Measurements on KF (Fm-3m) at ambient pressure find a = 5.33 Å and a density of 2.49 g/cm³ (293 K). Calculations on B1 potassium fluoride (at 6 gigapascals) with PBEsol yield a unit-cell edge length a of 5.077 angstrom, a density of 2.949 g/cc, a mean NN distance of 2.538 angstrom, a shortest F–neighbor distance in the first coordination shell of 2.538 angstrom, a maximum distance from F to its first-shell neighbors of 2.538 angstrom and a ΔV/V_0 of -12.10 %.

In the lab, La2O2S (P-3m1) shows a = 4.052, c = 6.941 Å (Ce2O2S type) and a density of 5.81 g/cm³ (hexagonal). Calculations on hexagonal lanthanum oxysulphide with PBEsol yield a unit-cell edge length a of 4.020 angstrom, a cell parameter along the c axis of 6.876 angstrom, a density of 5.898 g/cc, a mean NN distance of 2.523 angstrom, a shortest La–neighbor distance in the first coordination shell of 2.401 angstrom and a maximum distance from La to its first-shell neighbors of 2.406 angstrom.

In experiments on unstrained PtCoO2 (delafossite, R-3m), a = 2.82, c = 17.8 Å. With PBEsol, we obtain for PtCoO2 delafossite ((0001)-plane biaxial strain: +1.5%) a unit-cell edge length a of 2.853 angstrom, a cell parameter along the c axis of 17.56 angstrom, a density of 11.51 g/cc, a mean NN distance of 1.919 angstrom, a shortest Pt–neighbor distance in the first coordination shell of 1.982 angstrom and a maximum distance from Pt to its first-shell neighbors of 1.982 angstrom.

Measurements on LiTiS2 (P-3m1) find a = 3.435, c = 6.18 Å (filled CdI2 type). Calculations on 1T-lithium titanium disulfide with PBEsol yield a unit-cell edge length a of 3.383 angstrom, a cell parameter along the c axis of 6.155 angstrom, a density of 3.236 g/cc and a mean NN distance of 2.465 angstrom.

As measured, Li3Sb (Fm-3m) has a = 6.594 Å (powder X-ray diffraction) and a density of 3.29 g/cm³ (β). With r2SCAN, we obtain for beta-trilithium antimonide a unit-cell edge length a of 6.532 angstrom, a density of 3.398 g/cc, a mean NN distance of 2.828 angstrom and an average distance from Sb to its 8 nearest neighbors of 2.828 angstrom.

Measurements on TiN (Fm-3m) find a = 4.24 Å (fcc, bulk) and a density of 5.43 g/cm³ (theoretical (fully dense) value). Calculations on rock-salt TiN in Fm-3m with PBEsol yield a unit-cell edge length a of 4.204 angstrom, a density of 5.531 g/cc, a mean NN distance of 2.102 angstrom, a shortest N–neighbor distance in the first coordination shell of 2.102 angstrom and a maximum distance from N to its first-shell neighbors of 2.102 angstrom.

Measurements on CuGaS2 (I-42d) find a = 5.36 Å (298 K) and a density of 4.35 g/cm³ (gallite, calculated from X-ray cell). With PBEsol, we obtain for chalcopyrite copper thiogallate in I-42d, #122 a unit-cell edge length a of 5.283 angstrom, a cell parameter along the c axis of 10.48 angstrom, a density of 4.482 g/cc and a mean NN distance of 2.276 angstrom.

With PBE, we obtain for CaPdCoAs2 in P-4m2, #115 a unit-cell edge length a of 4.169 angstrom, a cell parameter along the c axis of 10.46 angstrom, a density of 6.490 g/cc and a mean NN distance of 2.620 angstrom.

When unstrained NbN (δ', anti-NiAs type, P63/mmc) is measured, a = 2.968, c = 5.549 Å (298 K). When unstrained NbN (δ, cubic, B1 (rock-salt), Fm-3m) is measured, the density is 8.47 g/cm³ (calculated from X-ray lattice constants). With PBEsol, we obtain for delta′-NbN in P63/mmc (-1% biaxial strain in the (0001) plane) a unit-cell edge length a of 2.928 angstrom, a cell parameter along the c axis of 5.539 angstrom, a density of 8.632 g/cc, a mean NN distance of 2.185 angstrom, a shortest N–neighbor distance in the first coordination shell of 2.185 angstrom and a maximum distance from N to its first-shell neighbors of 2.185 angstrom.

When KLiTe (P4/nmm) at ambient pressure is measured, a = 4.839 Å (Guinier X-ray powder diffraction). Calculations on KLiTe in P4/nmm, #129 (at 4 gigapascals) with PBEsol yield a unit-cell edge length a of 4.567 angstrom, a cell parameter along the c axis of 7.251 angstrom, a density of 3.813 g/cc, a mean NN distance of 2.923 angstrom, a shortest K–neighbor distance in the first coordination shell of 3.334 angstrom and a maximum distance from K to its first-shell neighbors of 3.371 angstrom.

With PBE, we obtain for NbRu2 in Fd-3m, #227 a unit-cell edge length a of 7.203 angstrom, a density of 10.49 g/cc and a mean NN distance of 2.693 angstrom.

With r2SCAN, we obtain for InAl2NAs2 in I-4m2, #119 a unit-cell edge length a of 3.824 angstrom, a cell parameter along the c axis of 15.68 angstrom, a density of 4.819 g/cc, a mean NN distance of 2.257 angstrom, a shortest In–neighbor distance in the first coordination shell of 2.557 angstrom and a maximum distance from In to its first-shell neighbors of 2.557 angstrom.

Calculations on lanthanum lutetium oxide (LaLuO3) in P21/m, #11 with r2SCAN yield a unit-cell edge length a of 5.854 angstrom, a length of lattice vector b of 3.737 angstrom, a cell parameter along the c axis of 6.632 angstrom, a density of 8.284 g/cc, a mean NN distance of 2.252 angstrom and a conventional unit cell angle β of 90.96 degrees.

Calculations on Zn substituting for Ga in NaLiGaH2 in I4mm (1 in 5) with PBE yield a unit-cell edge length a of 2.993 angstrom, a cell parameter along the c axis of 14.52 angstrom and a relative change in volume per atom of -0.335 %.

When BP (F-43m) is measured, a = 4.538 Å (zincblende, 298 K) and the density is 2.9 g/cm³. With PBEsol, we obtain for zinc-blende boron monophosphide in F-43m, #216 a unit-cell edge length a of 4.518 angstrom, a density of 3.010 g/cc, a mean NN distance of 1.956 angstrom, a shortest P–neighbor distance in the first coordination shell of 1.956 angstrom and a maximum distance from P to its first-shell neighbors of 1.956 angstrom.

Calculations on ordered Ga0.5Al0.5N in P4/mmm, #123 (at 5 gigapascals) with PBEsol yield a unit-cell edge length a of 2.908 angstrom, a cell parameter along the c axis of 4.116 angstrom, a density of 5.948 g/cc, a mean NN distance of 2.057 angstrom, a shortest Al–neighbor distance in the first coordination shell of 2.057 angstrom and a maximum distance from Al to its first-shell neighbors of 2.058 angstrom.

As measured, unstrained SiC (2H wurtzite, P63mc) has a density of 3.2 g/cm³ (single crystal, X-ray density, X-ray diffraction). As measured, unstrained SiC (α, wurtzite, P63mc) has a = 3.081, c = 5.039 Å. With PBEsol, we obtain for 2H-carborundum in P63mc, #186 ((11-20)-plane biaxial strain: +0.8%) a unit-cell edge length a of 3.092 angstrom, a cell parameter along the c axis of 5.087 angstrom, a density of 3.178 g/cc, a mean NN distance of 1.888 angstrom, a shortest Si–neighbor distance in the first coordination shell of 1.888 angstrom and a maximum distance from Si to its first-shell neighbors of 1.909 angstrom.

Calculations on In2MoO6 in P-31m, #162 with PBEsol yield a unit-cell edge length a of 5.254 angstrom and a cell parameter along the c axis of 4.420 angstrom.

Calculations on Ba2TiSnO6 in P4/mmm, #123 with PBE yield a unit-cell edge length a of 5.803 angstrom, a cell parameter along the c axis of 4.126 angstrom, a density of 6.421 g/cc and a mean NN distance of 2.197 angstrom.

When Li (P63/mmc) is measured, a = 3.08 Å (hcp, 78 K, structure assignment uncertain) and the density is 0.544 g/cm³ (hcp, 78 K, X-ray diffraction). Calculations on hcp Li in P63/mmc with PBEsol yield a unit-cell edge length a of 3.053 angstrom, a cell parameter along the c axis of 4.973 angstrom, a density of 0.574 g/cc, a mean NN distance of 3.048 angstrom and an average distance from Li to its 12 nearest neighbors of 3.051 angstrom.

With PBEsol, we obtain for Ag2CdSiSe4 in C2, #5 a unit-cell edge length a of 8.394 angstrom, a length of lattice vector b of 11.36 angstrom, a cell parameter along the c axis of 5.937 angstrom, a density of 5.576 g/cc and a mean NN distance of 2.421 angstrom.

When LuN (Fm-3m) is measured, a = 4.766 Å (rock-salt) and the density is 11.6 g/cm³ (cubic, 298 K). With PBEsol, we obtain for rock-salt lutetium(III) nitride a unit-cell edge length a of 4.709 angstrom, a density of 12.02 g/cc, a mean NN distance of 2.355 angstrom and an average distance from Lu to its 6 nearest neighbors of 2.355 angstrom.

In the lab, Sn (gray tin, Fd-3m) at ambient pressure shows a density of 5.75 g/cm³. In the lab, Sn (α, Fd-3m) at ambient pressure shows a = 6.46 Å. With PBEsol, we obtain for alpha-Sn in Fd-3m (at 2 GPa) a unit-cell edge length a of 6.445 angstrom, a density of 5.890 g/cc, a mean NN distance of 2.791 angstrom, a shortest Sn–neighbor distance in the first coordination shell of 2.791 angstrom, a maximum distance from Sn to its first-shell neighbors of 2.791 angstrom and a ΔV/V_0 of -4.260 %.

As measured, YGa2 (P6/mmm) has a = 4.211, c = 4.112 Å (diffraction). With r2SCAN, we obtain for YGa2 in P6/mmm a unit-cell edge length a of 4.173 angstrom, a cell parameter along the c axis of 4.144 angstrom, a density of 6.069 g/cc and a mean NN distance of 2.665 angstrom.

When BAsO4 (I-4) is measured, a = 4.459, c = 6.796 Å (tetragonal) and the density is 3.64 g/cm³ (tetragonal, 298 K). With r2SCAN, we obtain for cristobalite-type boron arsenate in I-4, #82 a unit-cell edge length a of 4.495 angstrom, a cell parameter along the c axis of 6.824 angstrom, a density of 3.606 g/cc, a mean NN distance of 1.508 angstrom, a shortest B–neighbor distance in the first coordination shell of 1.471 angstrom and a maximum distance from B to its first-shell neighbors of 1.471 angstrom.

As measured, AgAlTe2 (I-42d) has a = 6.309, c = 11.85 Å (chalcopyrite, 298 K). With PBEsol, we obtain for silver aluminum ditelluride (AgAlTe2) in I-42d, #122 a unit-cell edge length a of 6.284 angstrom, a cell parameter along the c axis of 12.12 angstrom, a density of 5.414 g/cc and a mean NN distance of 2.662 angstrom.

Calculations on ordered Sc0.5Al0.5N in P-4m2, #115 ((001)-plane biaxial strain: -1.6%) with PBEsol yield a unit-cell edge length a of 3.199 angstrom, a cell parameter along the c axis of 4.733 angstrom, a density of 3.427 g/cc, a mean NN distance of 1.957 angstrom, a shortest Sc–neighbor distance in the first coordination shell of 2.061 angstrom and a maximum distance from Sc to its first-shell neighbors of 2.061 angstrom.

Experiment gives AgInO2 (3-layer polytype, R-3m) at ambient pressure a = 3.277, c = 18.887 Å (powder XRD). Calculations on delafossite silver indium oxide (at 10 gigapascals) with PBEsol yield a unit-cell edge length a of 3.180 angstrom, a cell parameter along the c axis of 18.67 angstrom, a density of 7.756 g/cc, a mean NN distance of 2.049 angstrom, a shortest Ag–neighbor distance in the first coordination shell of 2.020 angstrom and a maximum distance from Ag to its first-shell neighbors of 2.020 angstrom.

With PBE, we obtain for Y2TaNbO8 in P2, #3 (under uniaxial strain of -3% in the [010] direction) a unit-cell edge length a of 5.178 angstrom, a length of lattice vector b of 5.343 angstrom, a cell parameter along the c axis of 5.381 angstrom, a density of 6.508 g/cc, a mean NN distance of 1.987 angstrom and a shortest Nb–neighbor distance in the first coordination shell of 1.860 angstrom.

With PBEsol, we obtain for a Ga substitutional on Si (site 2 of 3) in ordered PtGe0.25Si0.75 in Pm, #6 (sublattice concentration 1/12) a unit-cell edge length a of 5.646 angstrom, a length of lattice vector b of 3.607 angstrom, a cell parameter along the c axis of 5.996 angstrom, an average distance from the impurity site to the 8 nearest atoms of 2.674 angstrom and a relative change in volume per atom of 0.273 %.

Measurements on unstrained Li3As (Na3As type, P63/mmc) find a = 4.387, c = 7.81 Å. Measurements on unstrained Li3As (hexagonal, P63/mmc) find a density of 2.42 g/cm³ (calculated from crystal structure). Calculations on trilithium arsenide (Li3As) in P63/mmc, #194 (under uniaxial strain of +3% in the [0001] direction) with PBEsol yield a unit-cell edge length a of 4.353 angstrom, a cell parameter along the c axis of 8.011 angstrom, a density of 2.419 g/cc, a mean NN distance of 2.575 angstrom, a shortest Li–neighbor distance in the first coordination shell of 2.513 angstrom and a maximum distance from Li to its first-shell neighbors of 2.862 angstrom.

With PBEsol, we obtain for ordered CdS0.5Se0.5 in P-4m2, #115 (under uniaxial strain of +2% in the [001] direction) a unit-cell edge length a of 4.181 angstrom, a cell parameter along the c axis of 6.076 angstrom, a density of 5.251 g/cc, a mean NN distance of 2.564 angstrom, a shortest Se–neighbor distance in the first coordination shell of 2.627 angstrom and a maximum distance from Se to its first-shell neighbors of 2.627 angstrom.